DFT results

- Nb13Au3 (Pmmm, no. 47): r2SCAN electronic DOS at the Fermi energy 1.03 per eV per atom
- La7ScAl8O24 (Pm-3m, no. 221): r2SCAN me* 1.90 m_0
- TiS3 (P2_1/m, no. 11): HSE06 theoretical energy band gap 1.08 eV [expt.: band gap 1.3 eV]
- BaZrO3 (I4/mcm, no. 140), Vac_O, Wyck. 4a, frac. coords. 0 0 0.25: r2SCAN with HSE06 band edges (remark: further charges may be stable) 0–0 transition energy for hole capture starting from charge state +1 3.40 eV, mean phonon energy of the q → q + 1 hole-capture transition with q = +1 51 meV, luminescence peak if a centre of charge +1 captures a hole radiatively 2.29 eV
- Co2Pt2NiAl, thin (010)-oriented layer, thickness t ≈ 7 Å (ordered-cell indices), Ru substitution at the outermost Al sites: r2SCAN N(E) within ~0.2 eV of EF 0.725 states/eV per atom, DOS spin polarization near EF -58.44 %, maximum local spin moment 2.213 μ_B
- Rb2Zn(H2P2O7)2·2H2O (P-1): r2SCAN K/μ 1.90, vl 3.80 km/s, sound velocity vT (shear mode) 2.11 km/s, Debye velocity 2.35 km/s, θ_Debye 306 K, amorphous limit of the lattice thermal conductivity 0.85 W/(m·K)
- ordered Mg0.2Hg0.8Te (I-4m2, no. 119), (001) surface plane: r2SCAN E_surf 0.14 J m⁻²
- a-SiO2/largely crystalline HfO2 with a mixed ThO_x–AlO_x layer (75% Th, 25% Al): r2SCAN (remark: a learned potential made the glass) threshold voltage shift -0.252 V, thickness gain 2.857 Å, ΔE per cation vs. crystalline oxide 0.525 eV
- SrPb2SnBr8 (P2/m): r2SCAN+rVV10 electron density-of-states effective mass 1.4 m_0, effective conduction band density of states (300 K) 4e+19 cm⁻³, E_CB2 − E_CB1 0.23 eV, valence-band hole effective mass 0.92 m_0, hole density-of-states effective mass 1.1 m_0, NV (300 K) 2.8e+19 cm⁻³
- Hg4SSeTe2 (I-42m, no. 121): r2SCAN mean atomic volume 31.5 Å³/atom
- AlIrO4 (Cmmm, no. 65): r2SCAN plasma frequency ωp 0.40 eV, Fermi-surface rms average of vF 1.69 ×10⁵ m/s, bulk resistivity × electron mean free path 530 ×10⁻¹⁶ Ω m², minimum plasma frequency 0.29 eV, largest principal value of ωp 0.56 eV, ρ × λ (best axis) 286 ×10⁻¹⁶ Ω m²
- ZnCo3(P2O7)2 (P2_1/c, no. 14): r2SCAN+U electron density-of-states effective mass 25 m_0, effective conduction band density of states (300 K) 3.2e+21 cm⁻³, energy difference from the first conduction band to the next with the same spin 0.40 eV, hole density-of-states effective mass 18 m_0, NV (300 K) 2e+21 cm⁻³, VB1–VB2 splitting in the spin channel of the VBM 0.10 eV
- Ag2HfF6 (P2_1/c, no. 14): r2SCAN distance between the nearest hafnium and fluorine atoms 2.00 Å, distance between the nearest silver and fluorine atoms 2.39 Å
- Ni2SiO4 (Fd-3m, no. 227): BEEF-vdW enthalpy of formation -1.54 eV per atom [expt.: formation enthalpy -1390 kJ/mol, or -2.058 eV/atom (powder, 298.15 K)]
- SrPt3Au2 (P6/mmm, no. 191): r2SCAN total DOS at the Fermi energy calculated with SOC 0.56 per eV per atom
- MoPt12Al3 (P4/mmm, no. 123): r2SCAN plasma frequency ωp 3.03 eV, Fermi-surface rms average of vF 3.12 ×10⁵ m/s, bulk resistivity × electron mean free path 18.5 ×10⁻¹⁶ Ω m², minimum plasma frequency 2.14 eV, largest principal value of ωp 3.39 eV, ρ × λ (best axis) 15.1 ×10⁻¹⁶ Ω m²
- Ba2Ca2Bi2Se (I4/mmm, no. 139): HSE06 + SOC intrinsic a-axis conductivity normalised by the relaxation time τ at room temperature 0.00030 ×10¹⁸ per Ω m s, intrinsic a-axis conductivity normalised by the relaxation time τ at 600 K 0.065 ×10¹⁸ per Ω m s, intrinsic a-axis conductivity normalised by the relaxation time τ at 900 K 0.48 ×10¹⁸ per Ω m s, c-axis electrical conductivity per relaxation time σ/τ of the undoped material at room temperature 6.6e-05 ×10¹⁸ per Ω m s, c-axis electrical conductivity per relaxation time σ/τ of the undoped material at 600 K 0.017 ×10¹⁸ per Ω m s, c-axis electrical conductivity per relaxation time σ/τ of the undoped material at 900 K 0.13 ×10¹⁸ per Ω m s
- Cr3VAl4 (P4/mmm, no. 123): PBEsol+SOC magnetic moment per atom 1.09 μB/atom
- RhSnTe (P21/c), holes: HSE06 + SOC largest ratio of power factor to scattering time at room temperature 18 ×10¹⁰ W/(m K² s), largest ratio of power factor to scattering time at 600 K 49 ×10¹⁰ W/(m K² s), largest ratio of power factor to scattering time at 900 K 76 ×10¹⁰ W/(m K² s)
- a-La2O3, P_O: HSE06 (remark: this method failed its lab check; a learned potential made the glass) std. dev. of the +1/0 charge transition level (above VBM, over sites) 0.13 eV, std. dev. of the 0/-1 charge transition level (above VBM, over sites) 0.15 eV, std. dev. of the +1/-1 charge transition level (above VBM, over sites) 0.09 eV
- ordered Ba0.5Sr0.5In (P4/mmm, no. 123): r2SCAN distance between the nearest strontium and indium atoms 3.46 Å, distance between the nearest barium and indium atoms 3.76 Å
- FrZn3F9 (P6/mmm, no. 191): r2SCAN distance between the nearest zinc and fluorine atoms 1.94 Å, distance between the nearest francium and fluorine atoms 3.28 Å
- Sc3ZrFe8 (R3m, no. 160): r2SCAN theoretical energy band gap 0.00 eV
- EuCuP2O7 (P-1, no. 2): r2SCAN+U enthalpy of formation -2.55 eV per atom